Simulation summary

We ran DFT (r2SCAN) on the (100) Ba$_2$Gd$_2$O$_5$ surface [P4mm] (terminated by Ba$_2$O$_2$ over Gd$_2$O$_3$, from the bulk band edges) and found that its surface ionisation energy is 3.56 eV. We ran DFT (r2SCAN) on MgAg$_2$Ga$_2$ [R$\bar{3}$m] and found that its Ag 4d PDOS per atom integrated over occupied states is 9.8, its Ag 4d-band center vs. E$_F$ (occupied states) is -5.36 eV, its Ga 4s PDOS per atom integrated over occupied states is 1.5, its Ga 4s-band center vs. E$_F$ (occupied states) is -6.19 eV, its Ga 4p PDOS per atom integrated over occupied states is 2.6 and its Ga 4p-band center vs. E$_F$ (occupied states) is -3.43 eV. We ran DFT (r2SCAN) on ZnBeS2 [Pmn21] and found that its size of the Be NMR quadrupolar coupling C$_Q$ is 0.077 MHz and its highest NQR transition frequency for Be is 0.039 MHz. When TiFe$_3$Co$_4$ [Pmmm] is calculated with DFT (r2SCAN), the Ti 3d PDOS per atom integrated over occupied states is 3.0, the Ti 3d-band center vs. E$_F$ (occupied states) is -2.70 eV, the Fe 3d PDOS per atom integrated over occupied states is 6.6, the Fe 3d-band center vs. E$_F$ (occupied states) is -3.63 eV, the Co 3d PDOS per atom integrated over occupied states is 7.8 and the Co 3d-band center vs. E$_F$ (occupied states) is -2.94 eV. We ran DFT (r2SCAN) on AlTa7N8 [Fm-3m] and found that its Fermi-level density of states is 0.42 per eV per atom. When cubic ScPd$_3$(111)/hexagonal Nb$_2$AlC(0001) is calculated with r²SCAN+rVV10, the work of separation W$_{sep}$ is 4.41 J m-2, the minimum atom–atom distance between film and substrate is 2.59 Å and the ΔΦ (ScPd$_3$ relative to Nb$_2$AlC) is -0.21 eV. When C18H20N2NiO4 [P-1] is calculated with r²SCAN+rVV10 shifted to the HSE06 gap, the optical absorption edge at 1 μm⁻¹ (direct transitions only) is 3.62 eV, the theoretical absorption edge offset above E$_g$ is 0.37 eV, the optical absorption edge at 10 μm⁻¹ (direct transitions only) is 3.73 eV, the α at 589 nm (direct transitions only) is 0.00 per μm and the maximum theoretical PV efficiency for a 0.5-micrometer-thick absorber (direct absorption only) is 0.9 %. We ran HSE06 with spin–orbit coupling on HgCdTeSe [R3m] and found that its electrical conductivity per relaxation time σ/τ of the undoped material at room temperature is 0.072 ×10¹⁸ per Ω m s, its electrical conductivity per relaxation time σ/τ of the undoped material at 600 K is 0.50 ×10¹⁸ per Ω m s and its electrical conductivity per relaxation time σ/τ of the undoped material at 900 K is 1.2 ×10¹⁸ per Ω m s. When Ca$_2$RhIr$_3$Si$_4$ [P$\bar{4}$m2] is calculated with DFT (r2SCAN), the volume-normalized absorption cross section of a small nanosphere in water (400–700 nm) is 21 μm²/μm³ and the volume-normalized absorption cross section of a small nanosphere in water (700–1350 nm) is 5.3 μm²/μm³. We ran r²SCAN+rVV10 on cubic PbSe(110)/cubic K$_2$Pt(110) and found that its work of separation W$_{sep}$ is 0.923 J m-2, its minimum atom–atom distance between film and substrate is 2.72 Å and its interfacial dipole energy is 2.30 eV. When CaMnP2O7 [P-1] is calculated with r²SCAN+U, the electron effective mass m* is 0.53 m_e. When RbBTiO$_4$ [F$\bar{4}$3m] is calculated with SCAN, the average volume per atom is 15.3 Å³/atom. We ran r²SCAN0 on Rb$_2$HfO$_3$ [Cmce] and found that its theoretical energy band gap is 5.83 eV. We ran DFT (r2SCAN) on the (023) Zr$_{13}$Zn$_2$ surface [P$\bar{1}$] and found that its surface energy σ is 1.70 J m-2. When Co$_3$S$_8$ [R$\bar{3}$] is calculated with DFT (r2SCAN), the average volume per atom is 15.0 Å³/atom. When Y$_2$Mg$_3$In$_3$ [Pmmm] is calculated with DFT (r2SCAN), the elastic stiffness constant C$_{44}$ is 47.3 GPa, the elastic stiffness constant C$_{55}$ is 52.5 GPa and the elastic stiffness constant C$_{66}$ is 45.6 GPa. When amorphous Zn78Ga12Al10 oxide is calculated with r²SCAN+rVV10 (remark: a learned potential made the glass), the amorphous limit of thermal conductivity (Cahill–Pohl) at room temperature is 0.97 W/(m K), the high-temperature minimum thermal conductivity (Cahill model) is 1.1 W/(m K), the longitudinal acoustic (LA) sound velocity v$_{LA}$ is 5.24 km s⁻¹ and the transverse sound speed c$_T$ is 2.58 km s⁻¹. We ran r²SCAN+rVV10 on the (001) SrCoP surface [P4/nmm] (terminated by Sr over P) and found that its magnetic moment within the atomic spheres of the uppermost Co atoms is 0.57 μ_B. We ran DFT (r2SCAN) on LuOs$_2$B$_2$ [Fddd] and found that its average volume per atom is 14.2 Å³/atom. When Li$_4$MnFeO$_6$ [C2] is calculated with r²SCAN+U, the electron effective mass m* is 5.80 m_e. We ran DFT (r2SCAN) on thorium nitride chloride (ThNCl) [P4/nmm] and found that its F$_{vib}$ including zero-point energy at 50 K is 47 meV per atom, its F$_{vib}$ including zero-point energy at 100 K is 43 meV per atom, its F$_{vib}$ including zero-point energy at 200 K is 28 meV per atom, its F$_{vib}$ including zero-point energy at 298 K is 3 meV per atom, its F$_{vib}$ including zero-point energy at 600 K is -114 meV per atom and its F$_{vib}$ including zero-point energy at 1000 K is -325 meV per atom. We ran r²SCAN+rVV10 on RbCeAlS$_4$ [P2$_1$/m] and found that its hole eff. mass (b direction) is 0.27 m_e, its a-axis hole effective mass is 1.5 m_e and its out-of-plane hole effective mass (⊥ ab) is 18 m_e. We ran r²SCAN+rVV10 on Rb$_2$PtAs$_2$ [Cmcm] and found that its B/G is 2.00, its longitudinal elastic wave velocity (v$_l$) is 2.66 km s⁻¹, its shear wave velocity is 1.46 km s⁻¹, its Debye velocity is 1.62 km s⁻¹, its characteristic Debye temperature Θ is 156 K and its amorphous limit of the lattice thermal conductivity is 0.32 W/(m K). We ran SevenNet-l3i5 (machine-learned potential) on MnFe$_3$ [P6$_3$/mmc] and found that its wavenumber of the lowest-lying optical phonon at the Brillouin zone centre (negative if imaginary) is 123.2 cm^-1. We ran DFT (r2SCAN) on hexagonal MnPtGa [P6$_3$/mmc] and found that its average volume per atom is 15.1 Å³/atom. As measured, MnPtGa (P63/mmc) has a volume of 15.08 Å³/atom (diffraction). We ran r²SCAN0 on Ga$_2$AlTe$_3$ [C2/m] and found that its theoretical energy band gap is 2.72 eV. When titanium dioxide (TiO$_2$) [Pnma] is calculated with r²SCAN shifted to the HSE06 gap, the optical absorption edge at 1 μm⁻¹ (direct transitions only) is 4.96 eV, the theoretical absorption edge offset above E$_g$ is 0.19 eV, the optical absorption edge at 10 μm⁻¹ (direct transitions only) is 5.07 eV, the α at 589 nm (direct transitions only) is 0.00 per μm and the maximum theoretical PV efficiency for a 0.5-micrometer-thick absorber (direct absorption only) is 0.0 %. When Cs$_3$AgMg$_2$Cl$_8$ [P$\bar{3}$m1] is calculated with r²SCAN+rVV10, the average Bader charge of Cs is 0.88 e, the average Bader charge of Ag is 0.65 e, the average Bader charge of Mg is 1.71 e and the average Bader charge of Cl is -0.84 e. We ran r²SCAN+rVV10 with HSE06 band edges on a tetragonal NbO$_2$(101)/hexagonal CdS(11$\bar{2}$0) heterostructure and found that its VBO (NbO$_2$ relative to CdS) is 1.44 eV and its CBO (NbO$_2$ relative to CdS) is 0.761 eV. We ran DFT (r2SCAN) on the (010) surface of CsGaS3 [P21/c] and found that its surface energy σ is 0.12 J m-2. We ran hybrid DFT (HSE06) on Ag vacancy in Ag2HgI4 [P-42m] and found that its trap level E$_t$ − E$_v$ (0/-) is 0.19 eV and its trap depth E$_c$ − E$_t$ (0/-) is 1.84 eV. We ran hybrid DFT (HSE06) on the (11$\bar{2}$0) Sr$_3$MoO$_6$ surface [R$\bar{3}$] (terminated by O (out of SrO$_2$) over 2 Sr, from the bulk band edges) and found that its surface ionisation energy is 5.11 eV.